1. S<sub>3</sub>Sb<sub>16</sub>Se<sub>21</sub> (P-1): r2SCAN with spin–orbit coupling (remark: The undoped crystal's own electrons and holes change the coefficient by 10 μV/K or more up to 10¹⁸ per cm³ at 900 K, and the second set's often at heavier doping and lower temperature too. Those values hang on the gap, and on giving electrons and holes the same relaxation time. r2SCAN usually makes a gap too narrow) Seebeck coefficient at zero doping and T = 600 K -542 μV/K, Seebeck coefficient at zero doping and T = 900 K -412 μV/K
2. Co<sub>4</sub>NbTi<sub>5</sub> (P4/mmm): HSE06 (remark: doubtful) N(E) within ~0.2 eV of E<sub>F</sub> 0.366 states/eV per atom, spin polarization P close to the Fermi level 17.99 %, maximum local spin moment 1.686 μB
3. cubic CsMgPO<sub>4</sub>·6H<sub>2</sub>O: r²SCAN (remark: has imaginary modes) high-frequency dielectric constant 2.25, optical index n 1.50, Δn 0.000, sub-gap reflectivity R 0.040, electronic part of the polarisability (α<sub>el</sub>) 17.7 Å³ per formula unit, highest polar LO phonon frequency 3318 cm^-1
4. La<sub>2</sub>MnNiO<sub>6</sub> (R32): r2SCAN+U total magnetic moment per atom 0.0 μB/atom [experiment: La2MnNiO6 (B-site ordered monoclinic double perovskite, P21/c): saturation moment per atom = 0.425 μB (ceramic, 10 K, SQUID-VSM magnetometry)]
5. ScTe<sub>6</sub>Y<sub>3</sub> (R-3): r2SCAN+rVV10 mean Bader charge on yttrium atoms 1.87 e, mean Bader charge on scandium atoms 1.71 e, mean Bader charge on tellurium atoms -1.22 e
6. GaPrPt (Pnma): r²SCAN mean Bader charge on praseodymium atoms 1.55 e, mean Bader charge on platinum atoms -1.62 e, mean Bader charge on gallium atoms 0.08 e
7. AlCu<sub>2</sub>N<sub>2</sub>ScSr<sub>2</sub> (Imma): SOGGA11 (remark: doubtful: it includes the strain energy of another functional's geometry) formation energy referenced to the P4/nmm phases of SrCuAlN and SrCuScN 13.19 meV/atom
8. HMgN (P6/m): r²SCAN r2SCAN band gap without spin-orbit coupling 2.75 eV
9. BiBrCaMg (R-3m), same cell size and shape as CaMgBiI: r2SCAN+D3(BJ) softest optical mode frequency at q = 0 (negative if unstable) 34.87 cm^-1
10. GaNi<sub>2</sub>Si<sub>3</sub> (C222<sub>1</sub>): r²SCAN Im ε<sub>inter</sub> at ħω = 3 eV 22, Im ε<sub>inter</sub> at ħω = 5 eV 14
11. N<sub>3</sub>Y<sub>2</sub>Zr (P-3m1): r²SCAN relative spread of the superconducting gap over the Fermi surface (r2SCAN, with any SOC correction) 45 %, r2SCAN London penetration depth λ<sub>L</sub> in the clean limit, including any SOC correction 50 nm, r2SCAN superconducting coherence length in the clean limit, including any spin-orbit correction 824 nm, r2SCAN λ⟨ω²⟩ with spin-orbit correction where applied 772 meV², ω<sub>log</sub> (r2SCAN, with any SOC correction) 36.2 meV, clean-limit depairing current density 4.8 MA/cm²
12. Br<sub>6</sub>InMnY (P-31c): HSE06 calculated E<sub>g</sub> (direct) 3.70 eV
13. CdPSbSn (I2<sub>1</sub>2<sub>1</sub>2<sub>1</sub>), negative charge carriers (e⁻): HSE06 with spin–orbit coupling thermopower at 600 K for a doping level of 1e+18 cm⁻³ -205 μV/K, thermopower at 600 K for a doping level of 1e+19 cm⁻³ -94 μV/K
14. Sc2ZrRh (P4/mmm): r²SCAN real permittivity ε′ at 633 nm -0.88, Im(ε) at 633 nm 19
15. Tl<sub>2</sub>Mn(H<sub>2</sub>P<sub>2</sub>O<sub>7</sub>)<sub>2</sub>·2H<sub>2</sub>O (P-1): r2SCAN+U electron mass 16° off the [11−1] direction 0.83 m₀, electron mass 23° off the [1−1−1] direction 1.3 m₀, electron mass 9° off the [101] direction 1.8 m₀
16. chalcopyrite AgInS2 (I-42d): r2SCAN with spin–orbit coupling (remark: The undoped crystal's own electrons and holes change the coefficient by 10 μV/K or more up to 10¹⁸ per cm³ at 900 K, and the second set's often at heavier doping and lower temperature too. Those values hang on the gap, and on giving electrons and holes the same relaxation time. r2SCAN usually makes a gap too narrow. HSE06 gives these bands a gap of 1.48 eV) Seebeck coefficient at zero doping and T = 600 K -515 μV/K, Seebeck coefficient at zero doping and T = 900 K -352 μV/K